Computed values

- CaPt3O6 (space group Cmmm): r2SCAN + SOC (remark: The undoped crystal's own electrons and holes change the coefficient by 10 μV/K or more up to 10¹⁸ per cm³ at 300 K, up to 10²⁰ at 600 K and up to 10²⁰ at 900 K, and the second set's often at heavier doping and lower temperature too. Those values hang on the gap, and on giving electrons and holes the same relaxation time. r2SCAN usually makes a gap too narrow. HSE06 gives these bands a gap of 1.02 eV) undoped Seebeck coefficient with scattering by density of states (300 K) 202 μV/K, undoped Seebeck coefficient with scattering by density of states (600 K) 261 μV/K, undoped Seebeck coefficient with scattering by density of states (900 K) 251 μV/K
- SrMg2Pt (space group Cmcm): DFT-r2SCAN interband ε2 (3 eV) 6.8, interband ε2 (5 eV) 2.6
- Fe3Ge (space group Pm-3m): vdW-DF2 density of states within about 0.2 eV of the Fermi level 0.798 states/eV per atom, mean Fermi velocity 2.846 10⁵ m/s, spin polarisation near the Fermi level -20.13 %, largest spin moment on one atom 2.278 μB; vs measured: ordered moment = 2.2 μB (for Fe, by magnetisation measurements)
- Hg2Zn2O2(SeO4)2·H2O (space group Pbcm): DFT-r2SCAN theoretical least direct gap with spin-orbit coupling 2.17 eV